Computed values

β-nickel monoaluminide by DFT-PBEsol → Poisson's ratio (Voigt–Reuss–Hill average) 0.295, isotropic aggregate V$_P$ 6.832 km/s, aggregate shear-wave velocity V$_S$ 3.682 km/s, Debye temperature derived from elastic moduli 538.6 K; vs observed: Poisson's ratio 0.318 (ultrasonic pulse-echo)
triclinic lanthanum cobaltite [P$\bar{1}$], transition: Curie by r²SCAN+U fit to orders → T$_C$^MFA (total-energy mapping) 384 K, Weiss temperature θ from a fit to spin-configuration energies 384 K, spin-wave bandwidth from exchange constants fitted to magnetic orderings 71 meV, spin-wave stiffness D from energy mapping 318 meV Å²; vs observed: LaCoO3 (R-3c): Curie-Weiss temperature -310 K (magnetic susceptibility)
Al3Cu [Pm-3m] by PET-OMAD-S (machine-learned potential) → B$_0$ 85 GPa
WTiC2 [Pmm2] by DFT-PBEsol → softest optical mode frequency at q = 0 (negative if unstable) 153.6 1/cm
CdInPS [Pmn21] by a calculation of effective masses (r²SCAN on HSE06's structure, without spin-orbit coupling) → hole effective mass in the lightest direction 0.16 m0, energy separation between the highest and second-highest valence bands at the VBM k-point 0.18 eV, minimum CB to CB+1 separation ΔE$_{min}$ around the CBM 1.45 eV, minimum VB1–VB2 splitting over states near the VBM 0.11 eV, larger of the average electron and hole effective masses in r2SCAN 0.39 m0
tetragonal KCuMnSe$_2$ [I$\bar{4}$m2] by DFT-r2SCAN → atomic volume 22.9 Å³/atom
trigonal InSiHS [P$\bar{3}$m1] by r²SCAN+rVV10 → energy separation between the highest and second-highest valence bands at the VBM k-point 0.00 eV, minimum CB to CB+1 separation ΔE$_{min}$ around the CBM 0.42 eV, minimum VB1–VB2 splitting over states near the VBM 0.00 eV, energy of the lowest opposite-spin conduction state above the conduction band minimum 0.00 eV, depth of the highest opposite-spin valence state below the valence band maximum 0.00 eV, mean in-plane effective mass of holes m$_h$* 0.34 m0
tetragonal Bi$_2$ZnO$_6$ [P4$_2$/mnm] by DFT (LDA) → atomic volume 12.5 Å³/atom
rhombohedral calcium uranate [R$\bar{3}$m] by DFT-r2SCAN → density 7.44 g/cc, energy relative to competing phases -122 meV/atom, cohesive energy (E$_{coh}$) 6.63 eV per atom; vs observed: density 7.45 g/cm³
tetragonal TiWN [P4/nmm] by DFT-r2SCAN → DOS within ~0.2 eV of E$_F$ 0.828 states/eV per atom
Sn2BiNbO6, sheet, +3.2% biaxial strain in its plane by DFT-r2SCAN → electron affinity χ 2.88 eV
spinel cobalt orthotitanate [Fd$\bar{3}$m] by r²SCAN+U → atomic volume 10.8 Å³/atom
NaIO4 [P-1] by DFT-PBE → shear modulus 4.4 GPa, elastic modulus 10 GPa
monoclinic EuCdBr$_4$ [P2/m] by r²SCAN+rVV10 (remark: the magnetic order is undecided) → maximum magnetic moment on an individual atom 6.88 μB, μ_0M_s 0.43 T, magnitude of the spin polarization at the Fermi level 83 %, energy change from FM to the most stable non-FM ordering 0.0 meV per magnetic atom
tetragonal HgInAs$_2$ [I$\bar{4}$2d], (112) surface plane by DFT-PBE → specific surface energy 0.11 J/m2
rock-salt TiN [Fm-3m], +2.4% uniaxial strain along [001] by DFT-r2SCAN → e-ph resistivity at 300 K (I ∥ ab) 17.08 μΩ·cm, phonon-induced electrical resistivity in the c direction at 300 K 25.63 μΩ·cm, electron-phonon coupling constant λ 0.853, electron mean free path λ (300 K) 3.313 nm; vs observed: unstrained TiN (Fm-3m): resistivity 21.7 μΩ cm (bulk), resistivity 25 μΩ cm (bulk)
AgCuF4 [P21/c] by r²SCAN+rVV10 → formation enthalpy -1.61 eV per atom
tetragonal BeZnS$_2$ [P$\bar{4}$m2] by DFT-PBE → elastic tensor component C$_{13}$ 60.27 GPa, elastic tensor component C$_{33}$ 126.9 GPa, elastic tensor component C$_{44}$ 58.96 GPa, Poisson's ratio (Voigt–Reuss–Hill average) 0.261, isotropic aggregate V$_P$ 6.506 km/s, aggregate shear-wave velocity V$_S$ 3.699 km/s
bcc molybdenum by DFT-r2SCAN → DOS within ~0.4 eV of E$_F$ 0.586 states/eV per atom
zinc-blende AlAs [F-43m], -1% biaxial strain in the (111) plane by PET-MAD-S 1.6+D3(BJ) (machine-learned potential) → strain energy per atom 2.198 meV/atom, mean in-plane normal stress in the tension-positive convention -1.609 GPa
monoclinic Cd(OH)$_2$·H$_2$O [Cm] by r²SCAN+D4 → formation enthalpy -1.10 eV per atom
tetragonal Pd$_5$AlI$_2$ [I4/mmm] by r²SCAN, for the best-conducting or the mean polarisation → lowest plasmon energy (best-conducting or mean polarization) 15.22 eV
tetragonal Cu$_3$InSe$_4$ [P$\bar{4}$m2] by DFT-PBEsol → atomic volume 21.8 Å³/atom
tetragonal Pb$_5$Bi$_2$O$_8$ [P4mm] by r²SCAN+rVV10 → formation enthalpy -1.21 eV per atom